formula & symmetry & theory & result & lab value \\
\hline
Na3TeF & P63/mmc & r²SCAN & electronic dielectric constant 3.75; frequency of the lowest-lying optical mode 58 cm⁻¹; max. Gamma-point phonon frequency (incl. LO/TO splitting) 322 cm⁻¹; in-phase vibration frequency of Na and its periodic replicas 170 cm⁻¹ & - \\
LiPF$_6$ & P2$_1$/c & r²SCAN+rVV10 & E$_f$ -3.0 eV per atom & LiPF6 (R-3): formation enthalpy -2296 kJ/mol (298.15 K) \\